Calculated properties

1. Tl5CuY (P4/mmm): SevenNet-l3i5 (machine-learned potential) min. optical phonon freq. at Γ (imag. as negative) 32.67 1/cm
2. ordered Sr0.25Ca0.75Cu (P3m1): r²SCAN density of states within about 0.2 eV of the Fermi energy 0.519 states/eV per atom
3. zinc-blende beryllium telluride: fully quasi-harmonic phonons in HSE06+D3 (with r2SCAN's k-mesh correction) α_V/3 (300 K, full QHA, HSE06) 6.8 ×10⁻⁶ K⁻¹ [observed: linear thermal expansion coefficient = 7.66 10⁻⁶/K (300 K, handbook value)]
4. Ga9Pt2Sc3 (Immm): r²SCAN volume-normalized absorption cross section of a small nanosphere in water (400–700 nm) 11 μm²/μm³, volume-normalized absorption cross section of a small nanosphere in water (700–1350 nm) 4.1 μm²/μm³
5. copper(I) hexafluorophosphate (Fm-3m): r²SCAN bulk-to-shear modulus ratio 10.3, longitudinal sound velocity 3.98 km s⁻¹, transverse acoustic velocity 1.17 km s⁻¹, v_m 1.33 km s⁻¹, T_D 164 K, glass limit of κ_lat 0.60 W/m·K
6. YScP (I4/mmm): r²SCAN imaginary part of the interband dielectric function at 0.5 eV 20, imaginary part of the interband dielectric function at 0.75 eV 16, imaginary part of the interband dielectric function at 1 eV 17, imaginary part of the interband dielectric function at 1.25 eV 15, imaginary part of the interband dielectric function at 1.5 eV 14, imaginary part of the interband dielectric function at 2 eV 10
7. dimolybdenum carbide (P-31m): r2SCAN+DMFT at 600 K with a fixed double counting magnetic-ion share of the DMFT DOS at the gap edge where that share is smaller (0 if gapless or if a wide band sets the gap) 0.00 %
8. Na2KSb (Fm-3m), biaxially strained by +0.8% in the (001) plane: HSE06@PBE theoretical E_g 1.39 eV [observed: unstrained Na2KSb (Fm-3m): band gap = 1.0 eV]
9. ordered NiGe0.125Si0.875 (P-1): r²SCAN crystal density 6.35 g/cm³, E_hull (compound itself excluded from the hull) 12 meV/atom, energy of cohesion 5.06 eV atom⁻¹, D(E_F) 0.26 per eV per atom
10. HgZnBeTe3 (Cc): BLYP theoretical E_g 1.05 eV
11. MgP2 (Cmce): r2SCAN with spin–orbit coupling (remark: The undoped crystal's own electrons and holes change the coefficient by 10 μV/K or more up to 10¹⁸ per cm³ at 900 K, and the second set's often at heavier doping and lower temperature too. Those values hang on the gap, and on giving electrons and holes the same relaxation time. r2SCAN usually makes a gap too narrow. HSE06 gives these bands a gap of 1.30 eV) intrinsic a-axis thermopower at 600 K -386 μV K⁻¹, intrinsic a-axis thermopower at 900 K -282 μV K⁻¹, Seebeck coefficient along b at zero doping and T = 600 K -377 μV K⁻¹, Seebeck coefficient along b at zero doping and T = 900 K -285 μV K⁻¹, Seebeck coefficient along c at zero doping and T = 600 K -538 μV K⁻¹, Seebeck coefficient along c at zero doping and T = 900 K -355 μV K⁻¹
12. Ba4Te3Br2 (C2/m): r2SCAN+rVV10 electron effective mass along b 0.32 mₑ, electron effective mass m_e* at 2° from a 0.59 mₑ, electron effective mass m_e* at 2° from the (001) normal 18 mₑ
13. AgAu3 (Pmm2): HSE06 theoretical E_g 0.00 eV
14. CrSb2F (I4/mmm): r²SCAN imaginary part of the interband dielectric function at 0.5 eV 41, imaginary part of the interband dielectric function at 0.75 eV 46, imaginary part of the interband dielectric function at 1 eV 49, imaginary part of the interband dielectric function at 1.25 eV 27, imaginary part of the interband dielectric function at 1.5 eV 24, imaginary part of the interband dielectric function at 2 eV 25
15. copper germanium telluride (Imm2): r2SCAN+rVV10 (remark: metallic, and in good metals electrons carry most of the heat) electronic contribution to the thermal conductivity (WF law, PBEsol with SOC, 300 K) 9.8 W/m·K, bulk-to-shear modulus ratio 2.31, longitudinal sound velocity 3.89 km s⁻¹, transverse acoustic velocity 2.04 km s⁻¹, v_m 2.28 km s⁻¹, T_D 228 K, glass limit of κ_lat 0.50 W/m·K
16. Pd6CoV2 (Fmmm): r²SCAN number of electrons in occupied 3d states per V atom 3.7, normalized first moment of the occupied V 3d projected density of states about E_F -2.27 eV, number of electrons in occupied 3d states per Co atom 7.6, normalized first moment of the occupied Co 3d projected density of states about E_F -2.76 eV, number of electrons in occupied 4d states per Pd atom 9.3, normalized first moment of the occupied Pd 4d projected density of states about E_F -3.32 eV